| Formula | Space group | System | measured | Method | Remark | Result |
|---|---|---|---|---|---|---|
| SnZnCu<sub>2</sub>Se<sub>3</sub>S | Cm, no. 8 | hole-type charge carriers | - | r2SCAN + spin-orbit coupling | The undoped crystal's own electrons and holes change the coefficient by 10 μV/K or more up to 10¹⁹ per cm³ at 300 K, up to 10²⁰ at 600 K and up to 10²⁰ at 900 K, and the second set's often at heavier doping and lower temperature too. Those values, of which some even have their sign reversed, hang on the gap, and on giving electrons and holes the same relaxation time. r2SCAN usually makes a gap too narrow. HSE06 gives these bands a gap of 0.68 eV | Seebeck coefficient at 600 K (doping 1e+18 per cm³) -51 μV/K; Seebeck coefficient at 600 K (doping 1e+19 per cm³) 60 μV/K; Seebeck coefficient at 600 K (doping 1e+20 per cm³) 245 μV/K; Seebeck coefficient at 600 K (doping 1e+21 per cm³) 117 μV/K |
| Hg<sub>3</sub>KCs<sub>4</sub>F<sub>12</sub> | Im-3m, no. 229 | - | - | DFT-r2SCAN | metallic, and in good metals electrons carry most of the heat | bulk over shear modulus 2.95; longitudinal sound speed 3.31 km/s; transverse sound speed 1.60 km/s; mean sound speed 1.80 km/s; Debye temperature 198 K; minimum lattice thermal conductivity 0.49 W/(m K) |
| SrNiSn2 | R-3m | - | - | DFT-r2SCAN | - | colour CIELAB (L*) 68; colour CIELAB (a*) 6; colour CIELAB (b*) -2; colour CIELAB (C*) 6 |
| sillenite-type bismuth silicon oxide | - | - | volume = 15.63 Å³/atom (diffraction) | PBE+D3 | - | volume 15.7 Å³/atom |